- C21H28N2O6 (P1): r²SCAN+rVV10 electrons per atom (filled shells, C 2p) 2.7, band centre from the valence band top (filled shells, C 2p) -4.93 eV, electrons per atom (filled shells, H 1s) 0.7, band centre from the valence band top (filled shells, H 1s) -5.12 eV, electrons per atom (filled shells, O 2p) 4.6, band centre from the valence band top (filled shells, O 2p) -3.59 eV
- WMn3B4 (Pm): DFT-r2SCAN resistivity times mean free path along worst axis 27.1 ×10⁻¹⁶ Ω m², spin polarisation of current -11 %
- Ni3PtCu4 (P2/m): DFT-r2SCAN density of states within about 0.2 eV of the Fermi level 0.667 states/eV per atom, spin polarisation near the Fermi level -44.54 %, largest spin moment on one atom 0.700 μB
- Pd4Ag2ZnGa (P4/mmm): PET-MAD-S 1.6 (machine-learned potential) lowest optical phonon at the zone centre (negative if imaginary) 100.4 cm⁻¹
- moganite (silica), Li in an interstitial position (Li_i), in the growth that favours it most: r²SCAN with HSE06 band edges (remark: further charges may be stable) formation energy with Fermi level at valence band top (charge +1) -4.35 eV, formation energy with Fermi level at valence band top (charge 0) 1.96 eV
- InSnF5 (Immm): DFT-r2SCAN distance to the next valence band 2.84 eV
- ThNi5Si3 (Cmcm), (100) surface, no spin: DFT-r2SCAN work function 4.3 eV
- Sr3Ir4Sn4 (I-43m), (100) face, top layer 2 Ir, then 2 Sn: DFT-r2SCAN work function 4.6 eV
- TlP3O9 (Cc): DFT-r2SCAN energy above hull 0.0 meV/atom, cohesive energy 4.93 eV/atom, density 4.14 g/cm³, formation energy with spin-orbit coupling -2.009 eV/atom
- Rb2CuPdF6 (I4/mmm): r²SCAN+U energy above hull 13 meV/atom, density 5.07 g/cm³
- Li3InU3Se8 (R-3m): DFT-r2SCAN site moments (U) 2.43 μB
- Rh2IrInB (P4/mmm): DFT-r2SCAN absorption of a small sphere in water (400 to 700 nm) 14 μm²/μm³, absorption of a small sphere in water (700 to 1350 nm) 2.9 μm²/μm³
- Y6PtSe2S3 (C2/m): DFT-r2SCAN width of hyperbolic range 0.00 eV, mean interband ε2 from 800 to 2500 nm 27
- Cd3HgTe4 (R3m): DFT-PBEsol formation energy -0.3 eV/atom
- Ba2BiV3O11 (P2_1/c): r²SCAN + spin-orbit coupling valence spin splitting 0.00 meV, valence spin splitting coefficient α 0.00 eV Å, conduction spin splitting 0.00 meV, conduction spin splitting coefficient α 0.00 eV Å
- InVMo2O8 (P-3m1): r²SCAN+U hole mass (in the ab plane) 4.7 m_e
- Hg8Se3Te5 (P3m1): DFT-r2SCAN (remark: without LO-TO splitting) highest zone-center phonon frequency 163 cm-1
- AlTi15O32 (Cmmm): r²SCAN+U net magnetic moment 0.0 μB/atom
- Ca2ZnN2 (I4/mmm), Ca vacancy (V_Ca), in the growth that favours it most: r²SCAN with HSE06 band edges (remark: further charges may be stable) formation energy with Fermi level at valence band top (charge +2) 3.71 eV, formation energy with Fermi level at valence band top (charge +1) 4.49 eV, formation energy with Fermi level at valence band top (charge 0) 5.50 eV, formation energy with Fermi level at valence band top (charge -2) 5.87 eV
- Ba2RuPdGa6 (R-3m): DFT-r2SCAN shear modulus 36.7 GPa, Young's modulus 94.6 GPa, Poisson ratio 0.29, density 6.70 g/cm³, hydrostatic bulk modulus 74.6 GPa, universal anisotropy index 1.1
- MnPd3 (P63/mmc): DFT-r2SCAN magnetisation 0.98 T, spin polarisation at Fermi level -68 %
- C2H7FeO8P (P2_1/c): r²SCAN+U+rVV10 volume 8 Å³/atom; vs experimental value: volume 8.67 Å³/atom (130 K, diffraction)
- Pm-3m TbHg(110) on P213 RuSi(110): r²SCAN+rVV10 (remark: this method failed a lab check: work of separation) work of separation 3.11 J/m²
- potassium tantalate (100) [Pm-3m]/carbon(100) [Fd-3m]: r²SCAN+rVV10 work of separation 1.27 J/m², shortest distance across 1.31 Å, interface dipole -3.48 eV